Simulation summary

LiOH·H2O (P2) (compare: structure) was studied in DFT-PBE, where its band gap in PBE equals 4.53 eV.
Within r²SCAN+U, Na5Fe4(O2)(PO4)5 (C2, #5) is found to have a formation energy of -2.18 eV/atom.
TlCaBr2Cl (Amm2, #38) was studied in r²SCAN+rVV10, an upper bound, where its depth of the polar well equals 17.4 meV per atom and its barrier to reversing the polarisation equals 17.4 meV per atom.
Within DFT-r2SCAN, BeTiO3 (R-3c) is found to have a calculated band gap of 2.84 eV.
Ba2Rh5B4 (Fmmm, #69) was studied in DFT-r2SCAN, where its formation energy equals -0.54 eV/atom.
Cs3La3Si2I4 (Cc, #9) was studied in DFT (LDA), where its calculated band gap equals 0.48 eV.
ordered Mg0.25Cd0.25Zn0.5O (Amm2, #38) was studied in PBEsol+U, where its volume equals 13.5 Å³/atom.
Within r²SCAN, Ge, doped with 10^20.44 cm⁻³ Ga and 10^20 cm⁻³ Sn, grown at 900 °C is found to have a log10 of the holes per cm³ of 20.44 and an acceptor level of 0.00847 eV.
AgCuAl (P3m1) was studied in DFT-PBEsol, where its lowest optical phonon at the zone centre (negative if imaginary) equals 84.37 cm⁻¹, its resistivity from phonons at 300 K (in the basal plane) equals 7.119 μΩ cm, its resistivity from phonons at 300 K (along c) equals 6.026 μΩ cm, its electron-phonon coupling constant λ equals 0.335 and its electrons' mean free path at 300 K equals 14.47 nm.
Li3SrAlTe4 (P-43m, #215) was studied in r²SCAN with independent particles and HSE06's gap, where absorption reaches 1 per μm (remark: 0.39 eV above the gap), where its photon energy at which absorption reaches 1 per μm equals 3.16 eV.
Within DFT-r2SCAN, LiCrN2 (I-42d, #122) is found to have a magnetisation of 0.27 T, a size of the spin polarisation at Fermi level of 100 % and a lead of parallel spins over the best other order of 74 meV per magnetic atom.
Within DFT-HSE06, RaB2S4 (C2/c) is found to have a calculated least direct gap of 3.86 eV.
Ca5Ni2B4N6 (C2, #5) was studied in DFT-PBE, where its density equals 3.24 g/cm³, its energy above competing phases equals 40 meV/atom, its cohesive energy equals 5.44 eV/atom and its states at Fermi level equals 0.05 per eV per atom.
Within DFT (LDA), MnP-type iridium monosilicide (Pnma, #62) is found to have a depth of absorption at 30.4 nm by TDDFT of 18.3 nm, a depth of absorption at 58.4 nm by TDDFT of 7.8 nm, a reflectance at 30.4 nm by TDDFT of 1.22 % and a reflectance at 58.4 nm by TDDFT of 26.1 %.
Pb2MnNbO6 (P1, #1) was studied in r²SCAN+rVV10, where its energy above competing phases equals 21 meV/atom.
Ge substituting for Si (next to 2 Mo, 5 Si and 3 W) in WMoSi4 (P21/m) (1 in 16) was studied in revPBE, where its density of states within about 0.4 eV of the Fermi level equals 0.126 states/eV per atom.
Within DFT-r2SCAN, ScVB4 (Cmmm, #65) is found to have a density of 4.20 g/cm³, an energy above competing phases of 82 meV/atom, a cohesive energy of 6.38 eV/atom and a states at Fermi level of 0.13 per eV per atom.
Li2SiTe3 (Cmc2_1, #36) was studied in r²SCAN+rVV10, where its formation energy equals -0.61 eV/atom.
BaPd2Bi2 (P4/nmm, #129) was studied in r²SCAN+rVV10, where its density equals 9.79 g/cm³, its energy above competing phases equals -52 meV/atom, its cohesive energy equals 3.94 eV/atom and its states at Fermi level equals 0.53 per eV per atom.
Interstitial Fe in zinc-blende InP (F-43m) was studied in the study of a defect (r²SCAN, against HSE06's band edges), where its defect's formation energy in mid-gap, under the growth that favours it equals 2.69 eV.
Li2Mg2PN (R-3m) was studied in r²SCAN+rVV10, where its formation energy equals -0.75 eV/atom.
AlBNAs (R3m, #160) (uniaxial ε_[0001] = -3%, ε⊥ = 0) was studied in PET-OMAD-S+D3(BJ) (machine-learned potential), where its energy relative to the unstrained cell equals 11.53 meV/atom and its uniaxial stress, positive in tension equals -10.44 GPa.
Within PET-OMAD-S (machine-learned potential), TaP (tantalum phosphide) (I4_1md, #109) (P = 8 GPa) (remark: without LO-TO splitting) is found to have a highest zone-center phonon frequency of 414 cm-1. Measurements on TaP (I41md) at ambient pressure find a highest zone-centre phonon of 411 cm⁻¹ (single crystal, Raman at room temperature).
Within PBEsol+DMFT at 600 K, paramagnetic, KTiO2 (R-3m, #166) (double counting: following, kelvin: 600) is found to have a paramagnet's gap by DMFT of 0.0 eV, a mass enhancement by DMFT of 2.5, an electronic heat capacity coefficient γ by DMFT, per formula unit of 18.0 mJ/(mol K²), a paramagnet's largest lasting local moment along one axis by DMFT of 0.6 μB and a largest instantaneous local moment along one axis by DMFT of 1.34 μB.
AlZrC2 (R-3m, #166) was studied in SevenNet-0 (machine-learned potential), where its lowest optical phonon at the zone centre (negative if imaginary) equals 207.1 cm⁻¹.
Th3FeSb5 (P63/mcm) was studied in DFT-r2SCAN, where its net magnetic moment equals 0.00 μB/atom.
Within DFT-r2SCAN, CaVHO2 (C2/c, #15) is found to have a density of 3.92 g/cm³, an energy above competing phases of -18 meV/atom and a cohesive energy of 5.22 eV/atom.
Ca2FeF6 (Immm, #71) was studied in the learned potential PET-OMATPES, at its own relaxed structure and not DFT's, where its volume, as a learned potential alone relaxes it equals 12.51 Å³ per atom, its formation energy, as a learned potential alone relaxes it equals -3.568 eV per atom and its energy above rivals, as a learned potential alone relaxes it equals 48 meV per atom.
InNbTe2 (P6_3/mmc, #194) was studied in DFT-r2SCAN, where its formation energy equals -0.40 eV/atom.
AlNbCSi (R3m) was studied in DFT-PBE, where its volume equals 13.4 Å³/atom.
The point defect Ge_In (next to 4 As) in In2AlAs2Sb (Imm2, #44) (on 1 of 10 sublattice sites) was studied in DFT-PBEsol (remark: doubtful), where its substitution energy equals 0.82 eV.
CsLaHg4 (P6/mmm, #191) was studied in DFT-r2SCAN, where its formation energy equals -0.43 eV/atom.